Calculated properties

Crystal; Space group; Method; Volume [Å³ per atom]; lab value
NbON; Fdd2; r²SCAN; 10.8; NbON (P21/c): volume = 10.65 Å³/atom (diffraction)
Ni2MoZrGe4; P4mm; GGA-PBEsol; 14.8; -